{"formula": "NbAu5", "sg": "Cmmm", "case": "-2.4% uniaxial strain along [001]", "xc": "r²SCAN", "computed band-gap energy [eV]": 0.00}
{"formula": "MgZnO2", "sg": "P-4m2", "case": "-2% biaxial strain in the (001) plane", "xc": "B3LYP", "computed direct gap E_g,dir [eV]": 3.853, "measured": "MgZnO2 (alloy, P63mc): band gap 4.5 eV (film)"}
{"formula": "CaIrAl6", "sg": "P4/mmm", "xc": "r²SCAN", "interband part of Im ε(ω) at a photon energy of 0.5 eV": 96, "interband part of Im ε(ω) at a photon energy of 0.75 eV": 50, "interband part of Im ε(ω) at a photon energy of 1 eV": 28, "interband part of Im ε(ω) at a photon energy of 1.25 eV": 17, "interband part of Im ε(ω) at a photon energy of 1.5 eV": 15, "interband part of Im ε(ω) at a photon energy of 2 eV": 12}
{"formula": "In2C3N6", "sg": "C2/m", "case": "-1.5% uniaxial strain along [100]", "xc": "HLE17", "computed band-gap energy [eV]": 1.69}
{"formula": "BaZrTeO6", "sg": "P312", "xc": "HSE06", "computed band-gap energy [eV]": 4.37}
{"formula": "Ni6GeSi2", "sg": "P-62m", "xc": "SevenNet-0 (machine-learned potential)", "remark": "without LO-TO splitting", "highest phonon wavenumber at q = 0 (without LO–TO splitting) [1/cm]": 349}
{"formula": "AgSbSe", "sg": "C2/m", "xc": "r2SCAN+rVV10", "V/N [Å^3/atom]": 25.1}
{"formula": "LiTlGeF6", "sg": "P312", "xc": "HSE06", "E_form [eV atom⁻¹]": -2.61}
{"formula": "Co2Pt4AuCu", "sg": "P4mm", "case": "-3% biaxial strain in the (110) plane", "xc": "HSE06", "magnetic moment [μB per atom]": 0.68}
{"formula": "Rb3Cu2Cl7", "sg": "Ccce", "case": "at 300 K", "xc": "r2SCAN+rVV10", "phonon frequency at 50% of cumulative κ_lat (grain size 100 nm) [1/cm]": 33, "phonon frequency at 90% of cumulative κ_lat (grain size 100 nm) [1/cm]": 105}
{"formula": "In7Bi2", "sg": "P-31m", "xc": "r²SCAN", "lattice parameter along the a axis [Å]": 5.961, "unit cell dimension c [Å]": 8.171, "crystallographic density D_x [g/cm3]": 8.069, "mean NN distance [Å]": 3.329}
{"formula": "Ho6MnBi2", "sg": "P-62m", "xc": "r2SCAN+rVV10", "magnetic moment at the manganese sites with 4f moments omitted [Bohr magnetons]": -3.68}
{"formula": "Ti2CuAu3In2", "sg": "P-4m2", "xc": "HSE06", "magnetic moment [μB per atom]": 0.00}
{"formula": "ZrVO4", "sg": "P2/c", "case": "temperature: 300", "xc": "Boltzmann equation in the hybrid HSE06", "remark": "without scattering by spins", "average lattice thermal conductivity at 300 K from the Boltzmann transport equation (HSE06) [W/(m·K)]": 8.29, "smallest principal value of the HSE06 BTE lattice thermal conductivity tensor at 300 K [W/(m·K)]": 5.75, "anisotropy factor κ_lat(max)/κ_lat(min) at T = 300 K from the BTE with the HSE06 hybrid functional": 1.78}
{"formula": "Mn2HfSe6", "sg": "C2/m", "xc": "r2SCAN+rVV10", "Mn 3d orbital occupancy per atom": 5.3, "DOS-weighted average of E − E_VBM over occupied Mn 3d states [eV]": -3.79, "Hf 5d orbital occupancy per atom": 2.7, "Se 4p orbital occupancy per atom": 4.5, "DOS-weighted average of E − E_VBM over occupied Se 4p states [eV]": -3.19}
{"formula": "RbMgPO4", "sg": "Pnma", "xc": "r²SCAN", "V/N [Å^3/atom]": 16.5}
{"formula": "ScFe6Sn6", "sg": "P6/mmm", "xc": "GGA-PBEsol", "current-weighted electron mean free path at 300 K [nm]": 2.3, "unsigned degree of spin polarization of the electric current [%]": 0.0}
{"formula": "NbSiP", "sg": "P4/nmm", "xc": "PET-OMAD-S (machine-learned potential)", "minimum optical phonon frequency ω_min at the Γ point (imaginary modes negative) [1/cm]": 144.6}
{"formula": "Pb2H2O2ClBr", "sg": "P3m1", "xc": "GGA-PBEsol", "bulk modulus B [GPa]": 43}
{"formula": "HfCu2", "sg": "I4/mmm", "xc": "r²SCAN", "principal EFG component V_zz at the Hf site [×10²¹ V/m²]": 10.7, "Hf quadrupolar asymmetry parameter η_Q": 0.00, "unsigned quadrupole coupling constant (QCC) of Hf [MHz]": 874, "highest nuclear quadrupole resonance frequency of hafnium [MHz]": 187, "principal EFG component V_zz at the Cu site [×10²¹ V/m²]": 2.93, "Cu quadrupolar asymmetry parameter η_Q": 0.00}
{"formula": "La2Ta3O8S2", "sg": "Pnnm", "case": "C_{O}, site 4g at 0.13 0.55 0, in the growth that favours it most", "xc": "r2SCAN with HSE06 band edges", "remark": "further charges may be stable", "formation energy E_f of the defect with charge -1 for a Fermi level at the top of the valence band [eV]": 3.04, "formation energy E_f of the defect with charge -2 for a Fermi level at the top of the valence band [eV]": 3.82}
{"formula": "BaTiO3", "sg": "C2221", "case": "V_{Ti}, site 8c at 0.02 0.33 0.85", "xc": "HSE06", "(2−/4−) level relative to the valence band maximum [eV]": 1.23, "(2−/4−) level's depth below the conduction band minimum [eV]": 2.37}
{"formula": "BaLa2O4", "sg": "Pnma", "case": "Cl on O's site, site 4c at 0.07 0.25 0.58, in the growth that favours it most", "xc": "r2SCAN with HSE06 band edges", "remark": "further charges may be stable", "formation energy E_f of the defect with charge +1 for a Fermi level at the top of the valence band [eV]": -2.00}
{"formula": "CaMg6ZnO8", "sg": "P4/mmm", "xc": "r²SCAN", "electron DOS effective mass [mₑ]": 0.36, "effective density of states in the conduction band at 300 K [cm^-3]": 5.5e+18, "gap to the next-higher conduction band [eV]": 2.50, "effective hole mass [mₑ]": 0.93, "valence-band density-of-states effective mass [mₑ]": 2.1, "valence band effective density of states N_v at 300 K [cm^-3]": 7.7e+19}